Calculated properties

| Formula | Space group | System | Functional | Remark | Result | measured |
|---|---|---|---|---|---|---|
| Ca$_2$MgNiGa$_6$ | P$\bar{3}$m1 | - | r2SCAN | - | V$_{zz}$(Ga) -5.60 ×10²¹ V/m²; Ga-site field-gradient asymmetry parameter 0.32; magnitude of the Ga quadrupole coupling constant 23.2 MHz; Ga NQR frequency ν$_{NQR}$ (highest line) 11.8 MHz | - |
| CaZn$_2$N$_2$ | P$\bar{3}$m1 | temp. 300 K | r2SCAN | - | phonon thermal conductivity 9.7 W/m·K; lattice thermal conductivity κ$_{pure}$ of isotopically pure material 10 W/m·K; phonon thermal conductivity κ$_{ph}$ in grains of size 100 nm 6.0 W/m·K; lattice thermal diffusivity 3.4 mm²/s; isochoric volumetric heat capacity 2.82 MJ/(m³ K); anharmonic linewidth/frequency (heat-capacity-weighted, %) 2.7 | - |
| Rb$_2$NaWF$_6$ | Fm$\bar{3}$m | - | r2SCAN+U | - | saturation magnetisation μ_0M_s 0.22 T | - |
| NbSi4C5 | I-4m2 | Ge substituting for C (site 2 of 3), 1 in 25 | r2SCAN | - | substitutional energy 3.84 eV | - |
| Rb$_3$ZrF$_8$ | I$\bar{4}$2m | - | r2SCAN | - | T$_{MFA}$ 267 K; Curie-Weiss temperature θ$_{CW}$ 267 K; magnon bandwidth 1090 meV | - |
| Ba$_3$SrBi$_2$O | Immm | - | LDA | - | conduction-band effective mass 0.14 m_e | - |
| CsPuSnTe$_3$ | P2$_1$/m | - | r2SCAN+rVV10 | - | centroid of the occupied Sn 5s PDOS (E$_{VBM}$ = 0) -6.52 eV; number of electrons in occupied 5p states per Sn atom 2.2; number of electrons in occupied 5s states per Te atom 1.7; centroid of the occupied Te 5s PDOS (E$_{VBM}$ = 0) -10.70 eV; number of electrons in occupied 5p states per Te atom 4.5; centroid of the occupied Te 5p PDOS (E$_{VBM}$ = 0) -2.09 eV | - |
| Hg$_2$RhF$_8$ | P$\bar{1}$ | - | r2SCAN | - | mean Bader atomic volume of mercury 17.1 Å³; mean Bader atomic volume of rhodium 10.5 Å³; mean Bader atomic volume of fluorine 13.5 Å³ | - |
| Sm2FeN3 | Immm | - | r2SCAN | - | closest Fe–N contact distance 1.86 angstrom; closest Sm–N contact distance 2.40 angstrom | - |
| CaGa4 | C2/m | - | r2SCAN | - | average QTAIM charge of Ca 1.41 e; average QTAIM charge of Ga -0.35 e | - |
| Mg3NSb | Pm-3m | at 10 GPa | DD-r2SCANH | - | calculated E$_{gap}$ 1.61 eV | Mg3NSb (Pm-3m): smallest direct gap = 1.3 eV (film, 295 K, optical absorption onset) |
| AcNi$_2$As$_2$ | Pnma | (010) surface plane, NM calculation | PBEsol | - | workfunction 3.91 eV | - |
| ordered InAs$_{0.75}$Sb$_{0.25}$ | R3m | -1% (0001) biaxial strain | N12 | without LO-TO splitting | top zone-centre optical mode 216 cm-1 | - |
| MgAs$_2$ | I4$_1$22 | - | r2SCAN | - | V$_{zz}$(Mg) 1.27 ×10²¹ V/m²; Mg-site field-gradient asymmetry parameter 0.31; magnitude of the Mg quadrupole coupling constant 6.11 MHz; Mg NQR frequency ν$_{NQR}$ (highest line) 1.80 MHz; V$_{zz}$(As) -25.5 ×10²¹ V/m²; As-site field-gradient asymmetry parameter 0.59 | - |
| Mg$_3$IrAu$_2$ | P4/mmm | - | PET-OMAD-S (machine-learned potential) | - | softest optical mode frequency at q = 0 (negative if unstable) 61.10 cm-1 | - |
| Ni2GaO4 | Fd-3m | - | r2SCAN | - | mean atomic volume 9.8 Å³/atom | - |
| Be$_4$B$_6$O$_{12}$S | I$\bar{4}$3m | - | r2SCAN | - | heat of formation -2.62 eV atom⁻¹ | - |
| ordered Cs$_{0.5}$K$_{0.5}$CaSb | P4mm | - | r2SCAN | - | heat of formation -0.99 eV atom⁻¹ | - |
| ordered CdTe$_{0.75}$Se$_{0.25}$ | Pmm2 | - | r2SCAN and r2SCAN+rVV10 | - | highest linear electro-optical (Pockels) coefficient 5.98 pm/V; maximum electro-optic figure of merit n³r 119 pm/V; max. EO figure of merit n³r/ε$_r$ (ε$_r$ parallel to the field) 11.3 pm/V | - |
| MoO(AsF$_6$)F$_3$ | P2$_1$/c | - | r2SCAN+rVV10 shifted to the HSE06 gap | - | static refractive index n(0) 1.58; electronic dielectric constant 2.51; index of refraction at 589 nm 1.60; long-wavelength birefringence 0.057; double refraction for 589 nm light 0.060; reciprocal dispersive power 48 | - |
| CrRh$_2$Ir | Amm2 | - | r2SCAN | - | heat of formation -0.16 eV atom⁻¹ | - |
| CaCuAlGe$_2$ | I$\bar{4}$m2 | - | r2SCAN | - | number of electrons in occupied 3d states per Cu atom 9.7; occupied Cu 3d band centre relative to E$_F$ -3.71 eV; number of electrons in occupied 3p states per Al atom 2.2; occupied Al 3p band centre relative to E$_F$ -5.21 eV; number of electrons in occupied 4s states per Ge atom 1.4; occupied Ge 4s band centre relative to E$_F$ -9.54 eV | - |
| Sc$_3$RuPt$_2$ | P4/mmm | (110) surface plane, 7.0-Å-thick slab | optPBE-vdW | - | electronic density of states near the Fermi level (within about 0.2 eV) 0.746 states/eV per atom | - |
| InGaZnO$_4$ | R3m | +1% (0001) biaxial strain | optPBE-vdW | - | calculated E$_{gap}$ 1.11 eV | unstrained InGaZnO4 (R-3m): band gap = 3.27 eV (powder, optical gap) |
| SrMg$_{30}$CoO$_{32}$ | P4/mmm | - | r2SCAN+U | - | valence band edge splitting ΔE$_v$ between spin channels 0.33 eV; energy of the other spin channel's band edge above the conduction band minimum 0.82 eV | - |
| TiAl$_2$Ge | I4/mmm | - | r2SCAN | - | reflectance trough wavelength 560 nm; reflectivity at the dip 56 % | - |
| Pb$_3$Ti$_2$SnO$_9$ | Pmm2 | S-for-O substitution (SO) (site 6 of 6), substituted fraction x = 1/18 | r2SCAN | - | unit-cell edge length a 3.899 angstrom; b-axis lattice constant 11.62 angstrom; c-axis lattice parameter 4.750 angstrom; average distance from the impurity site to the 2 nearest atoms 2.632 angstrom; relative change in mean atomic volume 9.387 % | - |
| Cu$_5$Zn$_7$Ga | Imm2 | - | r2SCAN | - | density of states at the Fermi level 0.18 per eV per atom | - |
| BaMg$_9$Rh$_2$ | I4$_1$/amd | - | r2SCAN | - | absorptive part of the interband relative permittivity at 0.5 eV 132; absorptive part of the interband relative permittivity at 0.75 eV 62; absorptive part of the interband relative permittivity at 1 eV 37; absorptive part of the interband relative permittivity at 1.25 eV 26; absorptive part of the interband relative permittivity at 1.5 eV 21; absorptive part of the interband relative permittivity at 2 eV 14 | - |
| Hf$_2$SnPtS$_8$ | C2/m | - | mTASK | - | conduction-band effective mass 0.52 m_e | - |
| CsGdO$_2$ | P6$_3$/mmc | +4.5% (0001) biaxial strain | PBEsol | - | relative change in the (0001) interplanar spacing -2.317 % | - |
| InSb$_2$Se$_4$Br | C2/m | - | r2SCAN+rVV10 | - | elastic tensor component C$_{44}$ 13.9 GPa; elastic tensor component C$_{55}$ 18.4 GPa; elastic tensor component C$_{66}$ 28.7 GPa; elastic tensor component C$_{15}$ 10.9 GPa; elastic tensor component C$_{25}$ 7.0 GPa; elastic tensor component C$_{35}$ -1.3 GPa | - |